* In$_{6}$Pt$_{2}$Te (space group No. 139), wavelength: 800, thickness: 10: PBE lowest plasma energy ħω_p over all polarisations 4.69 eV, R at 800 nm 67 %, plasmonic figure of merit −ε′/ε″ at 800 nm 0.42, CIELAB lightness 85, a* value -1, CIE b* 3
* CrLaGe$_{3}$ (space group No. 194): PBE magnetic moment 0.3 μB/atom [experimental value: saturation moment per atom = 0.25 μB (hexagonal)]
* CdCaC$_{2}$O$_{6}$ (space group No. 148): PET-OMAD-S (machine-learned potential) bulk elastic modulus 90 GPa
* Al2 Ho1 Ni1 (space group Cmcm, orthorhombic): r²SCAN bulk elastic modulus 101 GPa
* Pt$_{2}$CaBa$_{3}$ (space group No. 160): r2SCAN, from the optical spectrum conduction-electron plasma energy 2.18 eV
* Ir$_{2}$Os$_{4}$Hf$_{2}$B (space group No. 123): r²SCAN mass per unit volume 19.26 g/cm^3, decomposition energy (negative if stable) 86 meV per atom, atomisation energy per atom 7.80 eV atom⁻¹, N(E$_{F}$) 0.62 per eV per atom
* ZrCuCsTe$_{3}$ (space group No. 63): r2SCAN+rVV10 E$_{form}$ -1.0 eV atom⁻¹
* Cs6PtS2 (space group P-62m): the RPA on the volume (on PBEsol's orbitals) equilibrium volume V$_{0}$ within the random phase approximation (RPA) 39.43 Å³/atom
* hexagonal tantalum diboride: PBEsol average volume per atom 9 Å³/atom [experimental value: volume = 8.81 Å³/atom (diffraction)]
* MnYGe (space group No. 62): r²SCAN calculated energy band gap 0.0 eV
* rock salt zirconium(IV) carbide (space group No. 225): PBEsol unit-cell parameter a 4.669 angstrom, mass per unit volume 6.736 g/cm^3, mean nearest-neighbour (NN) spacing 2.335 angstrom, shortest C–neighbor distance in the first coordination shell 2.335 angstrom, longest C–X distance (X = first-shell neighbor) 2.335 angstrom [experimental value: a = 4.698 Å (cubic), density = 6.6 g/cm³ (cubic, 293 K)]
* B2 RuSc: PBEsol mass per unit volume 7.618 g/cm^3, mean nearest-neighbour (NN) spacing 2.745 angstrom, unit-cell parameter a 3.169 angstrom, mean distance d$_{avg}$ of the 8 nearest atoms from the Sc site 2.745 angstrom [experimental value: density = 7.4 g/cm³ (B2), a = 3.203 Å (diffraction)]
* NbHfC$_{2}$ (space group No. 164): PBEsol electron-phonon resistivity at 300 K 69 μΩ·cm
* rock-salt BaTe (space group Fm-3m): PBEsol mass per unit volume 5.257 g/cm^3, mean nearest-neighbour (NN) spacing 3.472 angstrom, unit-cell parameter a 6.943 angstrom, mean distance d$_{avg}$ of the 6 nearest atoms from the Te site 3.472 angstrom [experimental value: density = 5.13 g/cm³ (298 K), a = 6.99 Å (rock-salt, 298 K)]
* AlOF (aluminum fluoride oxide) (space group No. 59): r²SCAN mass per unit volume 3.40 g/cm^3, atomisation energy per atom 5.93 eV atom⁻¹
* YbGaGe (space group P63/mmc): r²SCAN bulk elastic modulus 61 GPa
* Al$_{2}$InAgTe$_{5}$ (space group No. 1): HSE06 with spin-orbit coupling E$_{g}$ (HSE06+SOC) 1.73 eV, HSE06 spin-splitting energy ΔE at the VBM 32 meV, α$_{R}$ (VBM, HSE06) 0.39 eV Å, uniaxial share of the spin texture around the valence band maximum, calculated with HSE06 99 %, overall uniaxial spin fraction at the valence band maximum in HSE06 94 %, HSE06 spin-splitting energy ΔE at the CBM 2 meV
* SnPd$_{3}$BaP$_{2}$ (space group No. 166), nonmagnetic calculation: r2SCAN+rVV10 E$_{form}$ -0.6 eV atom⁻¹
* rhombohedral potassium iodate: HSE06 (remark: without LO-TO splitting) highest Γ-point phonon frequency 788 cm⁻¹
* GaI3 (space group C2/m): HSE06 calculated smallest valence-to-conduction band separation at the same k-point 3.16 eV
* CuPt-ordered AlInP$_{2}$ (space group No. 160), Ge$_\text{P}$ center (next to 1 Al and 3 In), -2.4% (0001) biaxial strain ({111} of the parent cubic lattice), 12.5% Ge-doped: PBE+SOC calculated energy gap between occupied and unoccupied states 0.000 eV
* half-Heusler magnesium silver antimonide: PBEsol elastic stiffness constant C$_{44}$ 35.03 GPa, Poisson's ratio (Hill) 0.349, polycrystalline P-wave velocity 3.957 km s⁻¹, transverse elastic wave velocity in the polycrystal 1.904 km s⁻¹, Θ$_{D}$ (elastic) 225.4 K [experimental value: MgAgSb (I-4c2): longitudinal speed of sound = 3.36 km/s, transverse speed of sound = 1.715 km/s]
* MnCoPt3Ni3 (space group P-4m2), -2.25% biaxial strain in the (001) plane: WC average DOS within approximately ±0.2 eV of the Fermi level 1.312 states/eV per atom, maximum atom-resolved spin moment 2.975 Bohr magnetons
* Be$_{7}$Mg (space group No. 187): r2SCAN+D4 (remark: doubtful: it includes the strain energy of another functional's geometry) mixing energy relative to Be and Mg in the P63/mmc structure 258.2 meV per atom
* In3SbSe2 (space group P3m1): HSE06 calculated energy band gap 0.0 eV
* cubic potassium silicofluoride (space group No. 225): r2SCAN+rVV10 calculated smallest valence-to-conduction band separation at the same k-point 8.70 eV [experimental value: optical gap = 9.6 eV (powder, 7.3 K, exciton peak in synchrotron VUV luminescence excitation spectrum)]
* AlAgTi$_{2}$ (space group No. 139): PBEsol lowest zone-center optical phonon frequency (negative if imaginary) 159.2 cm⁻¹
* zinc blende boron monophosphide (space group No. 216), biaxial ε$_{∥}$ = -1.5%, (111) plane: WC CBM effective mass 0.32 mₑ [experimental value: unstrained BP (zincblende, F-43m): electron mass = 0.67 m_e (300 K)]
* AuPtPd (space group No. 129): r²SCAN mass per unit volume 17.39 g/cm^3, atomisation energy per atom 4.46 eV atom⁻¹, N(E$_{F}$) 1.00 per eV per atom
* K2PdTeO5 (space group P21/m): r²SCAN magnetic moment 0.0 μB/atom
* MnCoSe$_{2}$ (space group No. 122): r²SCAN mass per unit volume 4.92 g/cm^3, decomposition energy (negative if stable) 5 meV per atom, atomisation energy per atom 3.87 eV atom⁻¹
* InCdS$_{2}$Cl (space group No. 156): vdW-DF-cx E$_{form}$ -0.8 eV atom⁻¹